Compound & Space group & Case & expt. & Method & Remark & Result \\
\hline
t-Se & - & -2.25% biaxial strain in the (10-10) plane & unstrained Se (chain-structured selenium, P3121): highest zone-centre phonon = 236 cm⁻¹ (powder, Raman spectroscopy) & vdW-DF2 & without LO-TO splitting & maximum zone-center phonon frequency (no LO-TO splitting) 200 cm^-1 \\
tetragonal BaGeMg & P4/nmm & - & - & r2SCAN meta-GGA & without LO-TO splitting & maximum zone-center phonon frequency (no LO-TO splitting) 261 cm^-1 \\
Co3Cr3Sb2O16 & P1 & - & - & r2SCAN+U & - & hole effective density of states (Nv) at 300 K 3.2e+20 per cm³; VB1–VB2 splitting in the spin channel of the VBM 0.09 eV; energy separation between the spin-up and spin-down valence-band maxima 0.38 eV \\
La2Pt4ZnAl3 & P-4m2 & - & - & r2SCAN meta-GGA & - & real part ε1 of the complex permittivity for 633 nm light -6.6; ε2 at 633 nm 13 \\
monoclinic La3Lu2S3Se3Y & Cm & - & - & r2SCAN meta-GGA & without LO-TO splitting & maximum zone-center phonon frequency (no LO-TO splitting) 296 cm^-1 \\
rhombohedral InTe2Y & R3m & - & - & MACE-MPA-0 (machine-learned potential) & - & bulk elastic modulus 26 GPa \\
tetragonal Ga5SnZn & P4/mmm & - & - & r2SCAN meta-GGA & - & N(EF) with SOC 0.37 per eV per atom \\
film of SrZnF4(112) [I4_1/a] on yttrium niobate (010) [C2/c] & - & - & - & r2SCAN+rVV10 & - & interfacial work of separation 1.49 J/m^2; shortest nearest-neighbour distance across the interface 1.93 Å; interface dipole (ID) 0.00506 eV \\
monoclinic FeNa4O6Pt & C2 & at 300 K & - & r2SCAN+U & - & 3rd-order/2nd-order force ratio in percent for thermal displacements with classical statistics 18; 100 × τ_4ph⁻¹/τ_total⁻¹ for heat-carrying modes 7; wave-like tunneling share of κL in percent 6 \\
orthorhombic H4LiN2Rb & Pnma & - & - & r2SCAN+rVV10 shifted to the HSE06 gap & - & photon energy at which the direct absorption coefficient reaches 1 μm⁻¹ 4.44 eV; computed absorption onset energy minus bandgap 0.33 eV; photon energy at which the direct absorption coefficient reaches 10 μm⁻¹ 6.38 eV; α_direct at λ = 589 nm 0.00 per μm; ideal solar cell efficiency for a 0.5 μm thick absorber with direct absorption only 0.0 % \\
C4H8N2O4 & C2/m & - & volume = 9.35 Å³/atom (diffraction) & DFT-LDA & - & volume 8.7 Å³/atom \\
monoclinic Cl4In2NaTl & P2/m & - & - & r2SCAN+rVV10 & - & Vzz at the Na nucleus 0.156 ×10²¹ V/m²; asymmetry parameter η of the Na EFG tensor 0.67; modulus of the sodium nuclear quadrupole coupling e²Qq/h 0.393 MHz; highest-frequency Na NQR line 0.211 MHz; Vzz at the Tl nucleus -4.42 ×10²¹ V/m²; asymmetry parameter η of the Tl EFG tensor 0.35 \\
cubic MgPdRhZn & F-43m & In-on-Mg substitution, 1 in 8 & - & PBEsol+DMFT & - & maximum PM-phase persistent d-shell moment 0.036 Bohr magnetons; largest equal-time local magnetic moment of any d shell 0.958 Bohr magnetons \\
Y3BiO7 & Cmcm & - & - & r2SCAN meta-GGA & - & elastic constant C44 82.4 GPa; elastic constant C55 91.7 GPa; elastic constant C66 77.0 GPa \\
trigonal Bi4GeSe7 & P-3m1 & - & - & r2SCAN with spin–orbit coupling & The undoped crystal's own electrons and holes change the coefficient by 10 μV/K or more up to 10¹⁸ per cm³ at 300 K, up to 10¹⁹ at 600 K and up to 10²⁰ at 900 K, and the second set's often at heavier doping and lower temperature too. Those values, of which some even have their sign reversed, hang on the gap, and on giving electrons and holes the same relaxation time. r2SCAN usually makes a gap too narrow. HSE06 gives these bands a gap of 0.23 eV & undoped conductivity σ along lattice vector a divided by scattering time τ at 300 K 0.069 ×10¹⁸ per Ω m s; undoped conductivity σ along lattice vector a divided by scattering time τ at 600 K 0.78 ×10¹⁸ per Ω m s; undoped conductivity σ along lattice vector a divided by scattering time τ at 900 K 2.4 ×10¹⁸ per Ω m s; intrinsic σ/τ along c at 300 K 0.015 ×10¹⁸ per Ω m s; intrinsic σ/τ along c at 600 K 0.14 ×10¹⁸ per Ω m s; intrinsic σ/τ along c at 900 K 0.37 ×10¹⁸ per Ω m s \\
triclinic CuO7Rb4Si2 & P-1 & (01-1) slab, O-terminated, with Rb beneath, from the bulk band edges & - & HSE06 hybrid DFT & - & valence band maximum below the vacuum level 4.99 eV \\
trigonal Re2Se5Sn2Te3 & P3m1 & at 6 GPa & - & r2SCAN+rVV10 & - & (V − V0)/V0 -10.30 % \\
Sb2O3 & Pccn & interstitial Sb, in the growth that favours it most & - & r2SCAN with HSE06 band edges & - & defect formation energy E^f for a mid-gap Fermi level 2.30 eV \\
rhombohedral Co2O6SnTi & R3 & - & - & revTPSS & - & maximum local spin moment 2.600 Bohr magnetons \\
Sc6As3P2S & C2/m & - & - & r2SCAN meta-GGA & - & formation enthalpy -1.74 eV per atom \\
clinopyroxene CaGe2MnO6 & - & - & band gap = 3.44 eV (powder, diffuse reflectance) & PBEsol+DMFT at 600 K, paramagnetic & - & largest DMFT instantaneous local moment m_inst along the spin quantisation axis 4.86 Bohr magnetons; largest long-time local moment (z component, paramagnetic DMFT) 4.84 Bohr magnetons; paramagnetic bandgap Eg calculated with DMFT 2.8 eV \\
rhombohedral Cu3Li2Zn & R-3m & (10-17) slab & - & r2SCAN meta-GGA & - & surface energy γ 1.22 J/m^2 \\
FeCrIrO6 & P-31c & at 300 K & - & r2SCAN+U & - & a-axis κph within one 100 nm crystallite 4.2 W/m-K; lattice thermal conductivity along the b axis within a single 100 nm grain 4.2 W/m-K; intragrain lattice thermal conductivity along c for a grain size of 100 nm 4.3 W/m-K \\
film of iron diarsenide (101) [Pnnm] on cobalt chromite (100) [Fd-3m] & - & - & - & r2SCAN+rVV10 & - & shortest nearest-neighbour distance across the interface 1.85 Å; interface dipole (ID) -0.78 eV \\